Simulation summary

| Crystal | Symmetry | System | Method | Result | lab value |
|---|---|---|---|---|---|
| NaPd₃O₄ | Pm3̄n | - | PBEsol+DMFT at 600 K, paramagnetic | mass enhancement by DMFT 1.2; electronic heat capacity coefficient γ by DMFT, per formula unit 6.1 mJ/(mol K²); largest instantaneous local moment along one axis by DMFT 1.00 μB; paramagnet's largest lasting local moment along one axis by DMFT 0.1 μB; paramagnet's gap by DMFT 0.0 eV | - |
| CaCu3V4O12 | Im-3 | - | PBEsol+DMFT at 600 K, paramagnetic | mass enhancement by DMFT 3.3; electronic heat capacity coefficient γ by DMFT, per formula unit 117.6 mJ/(mol K²); largest instantaneous local moment along one axis by DMFT 1.61 μB; paramagnet's largest lasting local moment along one axis by DMFT 0.6 μB; paramagnet's gap by DMFT 0.0 eV | - |
| lithium ruthenate | C2/m | - | PBEsol+DMFT at 600 K, paramagnetic | mass enhancement by DMFT 1.9; electronic heat capacity coefficient γ by DMFT, per formula unit 36.3 mJ/(mol K²); largest instantaneous local moment along one axis by DMFT 1.62 μB; paramagnet's largest lasting local moment along one axis by DMFT 0.7 μB; paramagnet's gap by DMFT 0.0 eV | Li2RuO3 (monoclinic dimerized honeycomb (valence bond crystal), P21/m): band gap 0.11 eV (single crystal, 300 K, infrared reflectance with Tauc-Lorentz fit) |
| Ca₂Cu₃O₅ | Cmmm | double counting: fixed, kelvin: 600 | PBEsol+DMFT at 600 K with a fixed double counting, paramagnetic | mass enhancement by DMFT 3.5; electronic heat capacity coefficient γ by DMFT, per formula unit 29.3 mJ/(mol K²); paramagnet's largest lasting local moment along one axis by DMFT 0.5 μB; largest instantaneous local moment along one axis by DMFT 0.85 μB | - |
| SrCu₂O₃ | Cmmm | double counting: fixed, kelvin: 600 | PBEsol+DMFT at 600 K with a fixed double counting, paramagnetic | mass enhancement by DMFT 3.8; electronic heat capacity coefficient γ by DMFT, per formula unit 17.5 mJ/(mol K²); paramagnet's largest lasting local moment along one axis by DMFT 0.4 μB; largest instantaneous local moment along one axis by DMFT 0.83 μB | - |
| CaLaTi₂O₆ | R32 | - | PBEsol+DMFT at 600 K, paramagnetic | mass enhancement by DMFT 1.5; electronic heat capacity coefficient γ by DMFT, per formula unit 13.3 mJ/(mol K²); largest instantaneous local moment along one axis by DMFT 1.26 μB; paramagnet's largest lasting local moment along one axis by DMFT 0.2 μB; paramagnet's gap by DMFT 0.0 eV | - |